First-principles data

- PtScF7 (P2_1/c): r²SCAN volume per atom 12.4 Å³ per atom
- ScMnZn4 (F-43m): r²SCAN volume-normalised absorption cross-section of a small spherical particle in water over 400–700 nm 18 μm²/μm³, volume-normalised absorption cross-section of a small spherical particle in water over 700–1350 nm 4.2 μm²/μm³
- Ce6Mg23Ge (Fm-3m): r²SCAN reflection dip wavelength λ_dip 580 nm, reflectivity at the bottom of the spectral dip 58 %
- Mn5Ge2 (Ibam): r²SCAN F_vib(50 K) 31 meV/atom, F_vib(100 K) 27 meV/atom, F_vib(200 K) 9 meV/atom, F_vib(298 K) -20 meV/atom, F_vib(600 K) -152 meV/atom, F_vib(1000 K) -387 meV/atom
- lukkulaisvaaraite (Ag2Pd14Te9): r²SCAN spectral reflectance R(λ) at 450 nm 48 %, spectral reflectance R(λ) at 550 nm 57 %, spectral reflectance R(λ) at 633 nm 61 %, spectral reflectance R(λ) at 650 nm 62 %
- L12 PdCu3 (Pm-3m), -0.75% uniaxial strain along [110]: PBEsol elastic strain energy 0.423 meV/atom, applied uniaxial stress (σ > 0 for tension) -1.386 GPa
- ScIr2In (P4/mmm): r²SCAN ρ(300 K) 10.0 μΩ-cm
- MgHgZn2Se4 (I-42m), Li on Mg's site, in the growth that favours it most: r2SCAN+rVV10 with HSE06 band edges energy of defect formation with the Fermi level at the gap centre 0.13 eV
- Cs3Ta(O2)4 (I-42m): r²SCAN average Bader volume per Cs atom 34.4 Å³, average Bader volume per Ta atom 9.0 Å³, average Bader volume per O atom 14.6 Å³
- Mg3Ir2In2 (R-3m): the Boltzmann equation for a metal (r2SCAN, scaled by Ziman's formula, with PBEsol's spin-orbit correction) phonon contribution to the resistivity at 77 K from Ziman's formula with the r2SCAN functional and any spin-orbit coupling (SOC) correction 5.03 μΩ-cm
- Ac3Al4Sn2 (C2/m): r²SCAN real part of the dielectric constant at a wavelength of 633 nm -1.4, imaginary dielectric function ε2(633 nm) 18
- NiIrF6 (P-31c), at 300 K: r2SCAN+U volumetric heat capacity at constant volume 2.88 MJ/(m³ K)
- VMnRu2 (Fm-3m): r²SCAN plasma frequency 4.44 eV, rms Fermi velocity ⟨v_F²⟩^(1/2) 3.94 ×10⁵ m/s, ρ·λ 11.5 ×10⁻¹⁶ Ω m², spin polarization of the current 73 %
- Sc3RhSi3 (C2/m): r²SCAN Fermi-level density of states 0.48 per eV per atom
- KLaGeS4 (P2_1), valence-band holes: HSE06+SOC Seebeck coefficient α for a doping density of 1e+18/cm³ at room temperature 567 uV/K, Seebeck coefficient α for a doping density of 1e+19/cm³ at room temperature 369 uV/K, Seebeck coefficient α for a doping density of 1e+20/cm³ at room temperature 179 uV/K, Seebeck coefficient α for a doping density of 1e+21/cm³ at room temperature 29 uV/K
- CoGe (P6_3/mmc): r²SCAN imaginary part of the dielectric constant due to interband transitions at 0.5 eV 22, imaginary part of the dielectric constant due to interband transitions at 0.75 eV 40, imaginary part of the dielectric constant due to interband transitions at 1 eV 46, imaginary part of the dielectric constant due to interband transitions at 1.25 eV 23, imaginary part of the dielectric constant due to interband transitions at 1.5 eV 14, imaginary part of the dielectric constant due to interband transitions at 2 eV 9.7
- GaAlAs2 (P3m1), neutral arsenic monovacancy (V_As) (site 2 of 6), 36-atom cell: r²SCAN (remark: doubtful: the moment doesn't fit the electron count, so bands are partly filled on this k-mesh) M_tot per cell 0.875 Bohr magnetons, largest single-site spin moment (m_max) 0.110 Bohr magnetons
- Cu6Zn6Sn (Immm): r²SCAN L* value 90, a* 1, colour coordinate b* 3, CIELAB chroma C* 3
- chrysoberyl (BeAl2O4): PBE volume per atom 8.4 Å³ per atom [expt.: volume 8.14 Å³/atom (diffraction)]
- Ni9Ga2Sb (P4/mmm): r²SCAN n(Ni 3d) per atom summed over filled states 8.9, centre of gravity of the occupied Ni 3d states with respect to the Fermi energy -1.98 eV, n(Ga 4s) per atom summed over filled states 1.3, centre of gravity of the occupied Ga 4s states with respect to the Fermi energy -7.40 eV, n(Ga 4p) per atom summed over filled states 2.5, centre of gravity of the occupied Ga 4p states with respect to the Fermi energy -4.34 eV
- Ta2VS6 (Cm): r2SCAN+rVV10 hull distance 17 meV/atom, cohesive energy per atom 5.62 eV atom⁻¹, volumetric mass density 5.82 g/cm3, formation energy with SOC -1.169 eV atom⁻¹
- Sr3InP3 (Pnma), at 600 K: r2SCAN+rVV10 median heat-carrier speed in the most thermally conductive direction 1.6 km s⁻¹, median lifetime of phonons carrying heat along the best-conducting direction 4.4 ps
- rock-salt TaC: PBEsol (remark: without LO-TO splitting) ω_max(Γ) 563 1/cm
- ErOs2Si2 (I4/mmm): r²SCAN volume per atom 16.5 Å³ per atom [expt.: volume 16.31 Å³/atom (diffraction)]